crystal; space group; case; experiment; theory; remark; theoretical electronic band gap [eV]
SAt2O6; C2/c; -; -; r²SCAN+rVV10; -; 2.00
AgGaAl2Sb2Te2; P-4m2, #115; -; -; DD-r²SCANH with spin-orbit coupling; -; 1.14
InNF; C2/m, #12; -; -; hybrid DFT (HSE06); -; 2.22
Y4MnOS6; P63mc; -; -; DFT (r2SCAN); -; 2.05
CsLa(SeO4)2; P-3, #147; -; -; hybrid DFT (HSE06); -; 6.22
Cu2CdIn2Se3S2; Cm; -; -; evGW0@r²SCAN; -; 0.43
GeBi4Te7; P-3m1; -3% biaxial strain in the (0001) plane, other dimensions held; unstrained GeBi4Te7 (P-3m1): band gap 0.21 eV (powder, temperature dependence of resistivity in the intrinsic region); M06; -; 1.40
YSc2Ir; Cmcm; -; -; DFT (r2SCAN); -; 0.00
Bi2Sb2S3Te3; P2/m; sheet, 2 layers; -; TASK; -; 0.68
CS2; P4_2/mnm, #136; at 3 GPa; -; HSE12+SOC; -; 3.15
KNa2DyCl6; R3, #146; -; -; hybrid DFT (HSE06); 4f levels left out; 6.95
C25H28O4; P1, #1; -; -; hybrid DFT (HSE06); -; 4.33
AgZnF3; R-3, #148; -; -; hybrid DFT (HSE06); -; 3.36
Rb3AgF8; P6_3mc, #186; -; -; hybrid DFT (HSE06); -; 0.00
Na2Sc(CO3)(PO4); P2_1/m, #11; -; -; hybrid DFT (HSE06); -; 6.55
Mo4Ir2PtAg; Pmm2, #25; +0.75% biaxial strain in the (001) plane; -; optB88-vdW; -; 0.00
PtTe; P4_2/m, #84; -; PtTe (orthorhombic): band gap 0 eV (a metal, no gap); r²SCAN+rVV10; -; 0.06
Al2Te5; Cc, #9; on the lattice of In2Te5; -; rVV10; -; 0.85
LiNbxTa1−xO3 (x = 0.25); R3c, #161; randomly mixed alloy; undoped LiNb0.25Ta0.75O3 (alloy, R3c): band gap 4.18 eV (diffuse reflectance); hybrid DFT (HSE06); -; 5.18
Gd2Zr2O7 pyrochlore; -; -; -; r²SCANh; -; 4.44
Ag3AlF6; C2/m, #12; -; -; DFT (r2SCAN); -; 1.82
Ba5Mg19Si12; P-62m, #189; -; -; hybrid DFT (HSE06); -; 0.00
Ba3PI2; C2/m, #12; -; -; hybrid DFT (HSE06); -; 0.00
TiCo; Pm-3m, #221; -; band gap 0 eV (a metal, no gap); DFT (LDA); -; 0.00